Computed values

According to DFT-PBE, HgCo2O4 (Pmma) has a density of 6.74 g/cm³, an energy above competing phases of 7 meV/atom, a cohesive energy of 4.07 eV/atom and a states at Fermi level of 0.63 per eV per atom.
According to MACE-MPA-0 (machine-learned potential), TiVSi2 (P4/mmm) has an elastic constant C44 of 15.42 GPa and a Poisson's ratio (Hill average) of 0.321.
According to spin-polarised G0W0 from r²SCAN (with PBE+U's spin-orbit coupling added), CuMn(CO3)2 (P-1) (start: r²SCAN) has a band gap by G0W0 from r2SCAN with spin-orbit coupling of 2.05 eV, a splitting of the conduction edge between the spins by G0W0 from r2SCAN with spin-orbit coupling of 2.88 eV and a margin from the conduction edge up to the lowest empty d level by G0W0 from r2SCAN with spin-orbit coupling of 0.00 eV.
According to PET-OMat-S+D3(BJ) (machine-learned potential), a neutral N vacancy (next to 3 Si and 1 Zn) in ZnSiN2 (P3m1) (36-atom cell, from the pure elements) has a formation energy of 4.58 eV.
According to r²SCAN+U, Lu2CuTiO6 (Pmc21) has a density of 7.64 g/cm³.
According to DFT-r2SCAN, Na3AlP2 (Ibam) has a density of 1.96 g/cm³, an energy above competing phases of -73 meV/atom and a cohesive energy of 2.92 eV/atom. Measurements on it find a density of 1.94 g/cm³ (orthorhombic, calculated from X-ray cell).
At the r²SCAN+rVV10 level, AlRuO4 (I41md) shows a largest altermagnetic splitting of 0.80 eV and a mean altermagnetic splitting of 0.185 eV.
According to DFT-r2SCAN, zincblende zinc oxide has a hole mass (harmonic mean over directions) of 0.501 m_e. Measurements on ZnO (P63mc) find a hole mass of 0.59 m_e (overall value).
At the GW (G0W0 from PBE) level, YSi2NbO8 (I-4) shows a calculated band gap of 4.47 eV.
According to DFT-r2SCAN, Ce2EuO4 (Fd-3m) has a calculated band gap of 0.36 eV.
At the DFT-r2SCAN level, CaPt2B (P6222) shows a phonon-limited resistivity at 300 K of 56.5 μΩ cm.
At the DFT-r2SCAN level, Li4CrMn2P3 (Cmme) shows a calculated least direct gap of 0.34 eV.
According to DFT-r2SCAN, Ni3InH (Pm-3m) has a volume of 10.4 Å³ per atom.
At the revPBE level, SnGe (F-43m) (-1.5% biaxial strain in the (001) plane) shows a density of states within about 0.2 eV of the Fermi level of 0.024 states/eV per atom.
According to PET-OMAD-S (machine-learned potential), InB2N3 (P3m1) has a shear modulus (Hill average) of 114.0 GPa, a Young's modulus (Hill average) of 292.3 GPa, an elastic constant C11 of 323.1 GPa, an elastic constant C12 of 148.7 GPa, an elastic constant C13 of 124.3 GPa and an elastic constant C33 of 643.2 GPa.
According to HSE06+D3, FeF3·2H2O (C2/m) has a largest atomic moment of 4.10 μB and a magnetisation of 0.00 T.
According to DFT-r2SCAN, YbCuGe (P63/mmc) has a density of 8.95 g/cm³, a cohesive energy of 3.88 eV/atom and a states at Fermi level of 1.58 per eV per atom. Experiment gives YbCuGe (hexagonal) a density of 9.49 g/cm³ (298 K).
According to DFT-HSE06, RbNaTa2O6 (Pmm2) has a calculated band gap of 3.73 eV.
According to DFT-r2SCAN, Rh2Sb (Fm-3m) has a density of 10.08 g/cm³, a cohesive energy of 4.82 eV/atom and a states at Fermi level of 0.40 per eV per atom.
According to MS2, hcp Hf (P63/mmc) (at 4.5 GPa) has a volume of 20.9 Å³ per atom. In the lab, Hf (P63/mmc) at ambient pressure shows a volume of 22.35 Å³/atom (diffraction).
According to r²SCAN+rVV10, TaMoSe4 (P-6m2) has a density of 7.63 g/cm³, an energy above competing phases of 14 meV/atom, a cohesive energy of 5.02 eV/atom and a states at Fermi level of 0.25 per eV per atom.
At the r²SCAN+rVV10 level, KMo3S3 (P63/m) shows a density of 4.85 g/cm³, an energy above competing phases of -81 meV/atom and a cohesive energy of 4.96 eV/atom.
At the DFT-PBEsol level, the (11-20) surface of CdPbSSe (R3m) (6.1 Å film) shows a surface electron affinity of 3.20 eV.
According to DFT-PBEsol, LiMgB (F-43m) has a formation energy of 0.56 eV per atom.
At the DFT-r2SCAN level, LiNbO3-type zinc metastannate shows an electron effective mass of 0.23 electron masses.
At the DFT-PBEsol level, B1 magnesium oxide shows a calculated band gap of 4.38 eV. Experimentally, it has a band gap of 7.7 eV (rock salt).
At the DFT-r2SCAN level, TiMoN (I41md) shows a lowest optical phonon at the zone centre (negative if imaginary) of 118.8 cm⁻¹.
According to r²SCAN+rVV10, with polar phonons by Feynman's polaron, Ga3Po2Br5 (P1) has a mass of the electrons' large polaron of 0.491 mₑ.
According to DFT-r2SCAN, Li5Pt2H12 (R-3m) has a density of 4.16 g/cm³, an energy above competing phases of 46 meV/atom, a cohesive energy of 2.88 eV/atom and a states at Fermi level of 0.09 per eV per atom.
According to DFT-r2SCAN, TaVB2 (Amm2) (spin-unpolarized) has a volume of 10.2 Å³ per atom.
According to DFT-r2SCAN, Ca3Ni2Pb12 (I4/mmm) has a density of 9.62 g/cm³, an energy above competing phases of 64 meV/atom, a cohesive energy of 3.13 eV/atom and a states at Fermi level of 0.46 per eV per atom.
According to DFT-HSE06, BaAgP7 (P21) has a calculated band gap of 2.24 eV.